DFT results

Crystal	Space group	Method	Calculated E_gap [eV]	expt.
CdZn3O4	P-43m	DFT (PBE)	0.29	CdZn3O4 (alloy, P63mc): band gap = 2.46 eV (film, near-band-edge luminescence)
TiLi2S3	C2/m	r²SCAN+D4	1.00	-
NbFeSb	F-43m	DFT-LDA	0.52	band gap = 0.41 eV (room-temperature FTIR reflectance)
Na2KBP2	I4/mmm	DD-RSH-CAM	3.20	-